Compound; Symmetry; System; Method; Remark; Result; expt.
CaRuO4; I41/a, no. 88; (001) in-plane biaxial strain of +0.5%; DFT (PBEsol); -; "largest spin moment on one atom 0.794 μB; energy relative to the unstrained cell 0.329 meV/atom; mean in-plane stress, positive in tension 0.824 GPa"; -
1:2 ordered perovskite barium cobalt niobate; -; -; HSE06 hybrid DFT; -; largest spin moment on one atom 2.728 μB; ordered moment 0.97 μB (for Co, 0.24 K, neutron powder diffraction)
K2TiRuF6; Fm-3m, no. 225; -; OFR2; doubtful; largest spin moment on one atom 2.466 μB; -
InGaAlVAs4; Pm, no. 6; +2.4% strain along the [100] axis, no transverse cell relaxation; HSE06 hybrid DFT; -; "largest spin moment on one atom 2.001 μB; energy relative to the unstrained cell 4.825 meV/atom; uniaxial stress, positive in tension 2.600 GPa"; -
Sr3MgCo2O6; C2, no. 5; -; HSE06 hybrid DFT; not the ground state; "largest spin moment on one atom 2.535 μB; energy of mixing from SrMgO2 and SrCoO2 in the P3121 structure -4.024 meV/atom"; -
MnRhAsO; Pmmn, no. 59; udud magnetic order; HSE06 hybrid DFT; -; largest spin moment on one atom 4.301 μB; -
Hf2VSe4Te2; C2/m; at 6 GPa; HSE06+D3(BJ); -; largest spin moment on one atom 1.796 μB; -
NdTlMo2O8; P4/nnc, no. 126; -; r2SCAN meta-GGA; -; largest spin moment on one atom 2.926 μB; -
TiNbMo2O6; R3, no. 146; at 2.5 gigapascals; HSE06 hybrid DFT; -; largest spin moment on one atom 1.979 μB; -
chromium thiochloride; -; two-dimensional crystal; rVV10; -; largest spin moment on one atom 2.825 μB; -
In2RuAlO6; R-3, no. 148; -; HSE06 hybrid DFT; -; largest spin moment on one atom 0.879 μB; -
Mn2Ga2Si; P-3m1; (0001) surface, 5.0 Å film; HSE06 hybrid DFT; -; largest spin moment on one atom 3.937 μB; -
ilmenite nickel titanium trioxide; R-3, no. 148; uniaxially strained by +2% along [0001]; r2SCANh; -; largest spin moment on one atom 1.710 μB; unstrained NiTiO3 (ilmenite, R-3): ordered moment 2.25 μB (for Ni)
cobalt metagermanate; R32, no. 155; ferromagnetic (10-10) planes stacked antiferromagnetically; HSE06 hybrid DFT; -; largest spin moment on one atom 2.647 μB; CoGeO3 (C2/c): ordered moment 2.86 μB (single crystal, for Co, 3 K, single-crystal neutron diffraction)
rhombohedral neodymium oxide fluoride(11-20) surface; R-3m, no. 166; 5.9-Å-thick slab; DFT (PBEsol); -; largest spin moment on one atom 2.876 μB; -
Li3Ce2C4O12F; P63/mmc, no. 194; -; HISS; -; largest spin moment on one atom 0.934 μB; -
NpAsS; P4/nmm, no. 129; +1.5% biaxial (001) strain at constant perpendicular cell length; HISS; -; largest spin moment on one atom 3.571 μB; -
Zn3V2O8; Cmce; Zr substituting for V, 1 in 4; r2SCAN meta-GGA; -; largest spin moment on one atom 0.116 μB; -
MgMnC2O6; R-3, no. 148; (10-10) in-plane biaxial strain of -1%; r2SCAN+rVV10; -; largest spin moment on one atom 4.450 μB; -
WMoVSe6; Cm, no. 8; two-dimensional crystal, 1-layer-thick film; BEEF-vdW; -; largest spin moment on one atom 0.747 μB; -
CoCrRhSe4; Cm; spins 120° spiral; DFT (PBEsol); -; "largest spin moment on one atom 2.425 μB; energy relative to the parallel start 12.93 meV per Cr atom"; -
CoBa2I6; C2/m, no. 12; -; DFT (PBEsol); -; largest spin moment on one atom 2.254 μB; -
Cu2MnSiS3Se; Cm, no. 8; -; HSE06 hybrid DFT; -; largest spin moment on one atom 4.481 μB; -
MnN2Se2; C2/m, no. 12; parallel spin alignment; HSE12; -; largest spin moment on one atom 3.741 μB; -
LaMn2SiN; Cmcm; -1.5% uniaxial strain along [100]; r2SCAN meta-GGA; -; "largest spin moment on one atom 3.455 μB; energy relative to the unstrained cell 1.815 meV/atom; uniaxial stress, positive in tension -2.216 GPa"; -
NaLi2MoF6; R-3, no. 148; -; r2SCAN meta-GGA; -; largest spin moment on one atom 1.992 μB; -